{"formula": "Sr₃LaMnCrO₈", "sg": "Amm2, no. 38", "xc": "r2SCAN+U", "formation enthalpy [eV/atom]": -2.97}
{"formula": "Ni₂TiSn", "sg": "Fm-3m, no. 225", "experiment": "formation enthalpy -187 kJ/mol (298 K, direct reaction calorimetry)", "xc": "PBE+D3", "formation enthalpy [eV/atom]": -0.49}
{"formula": "C₁₇H₁₄AgClN₂O₅", "sg": "P2₁/m, no. 11", "xc": "r2SCAN+rVV10", "formation enthalpy [eV/atom]": 0.02}
{"formula": "BaCoO₃", "sg": "C2, no. 5", "xc": "r2SCAN+U", "formation enthalpy [eV/atom]": -1.91}